First-principles data

Within r2SCAN with HSE06 band edges, a Mg-for-Ga substitution (MgGa) in Ga<sub>4</sub>SiO<sub>8</sub> (space group C2/m) (crystallographic site 4i, (x, y, z) = (0.24, 0, 0.64)) (remark: further charges may be stable) is found to have a zero-phonon transition energy for electron capture by the q = 0 defect of 3.29 eV, a reorganisation energy λ for electron capture by a centre of charge 0 of 1.18 eV, an avg. phonon energy (e⁻ capture at q = 0) of 71 meV, a lower bound on the electron–phonon coupling strength (Huang–Rhys S) for electron capture at defect charge 0 of 16.6, a configuration-coordinate crossing-point barrier for electron capture by the 0 charge state of 0.95 eV and an emission maximum assuming radiative electron capture by a center of charge 0 of 2.11 eV.

Within r²SCAN, Cd<sub>3</sub>BeO<sub>4</sub> (space group Pmn2<sub>1</sub>) is found to have a computed direct band gap of 0.86 eV.

When ZnTe (P63mc) is measured, the band gap is 2.3 eV (nanostructure, micro-photoluminescence of single nanowires at room temperature). Within HSE06, wurtzite zinc telluride (space group P6<sub>3</sub>mc) is found to have a computed electronic band gap of 2.2 eV.

TiTa<sub>2</sub>Al<sub>2</sub> (space group P4/mbm) was studied in PBEsol, where its c<sub>33</sub> equals 233.4 GPa, its c<sub>44</sub> equals 143.4 GPa, its ν<sub>H</sub> equals 0.234, its longitudinal acoustic velocity (polycrystalline average) equals 5.678 km/s, its aggregate shear-wave velocity V<sub>S</sub> equals 3.346 km/s and its Debye temperature from elastic wave velocities equals 433.2 K.

Within PBEsol, Ge (space group P21/m) is found to have a computed electronic band gap of 0.0 eV.

The (100) surface of Rh2O3(II)-type iron sesquioxide (terminated by O over Fe) was studied in r2SCAN+U, where its occupied surface-state energy referenced to the valence band top equals 0.26 eV and its tensile surface stress τ averaged over in-plane directions equals -1.1 N/m.

Neutral antisite Sn on the Ca sublattice (SnCa) in Ca<sub>6</sub>Sn<sub>2</sub>O (space group P-3m1) (vs. pure elements, 27 atoms/cell) was studied in r²SCAN, where its defect formation energy equals 0.6 eV.

Within r2SCAN+rVV10, C8H23AgN2O5 (space group P-1) is found to have a V<sub>zz</sub>(Ag) of -21.7 ×10²¹ V/m² and an asymmetry parameter of the electric field gradient at Ag of 0.21.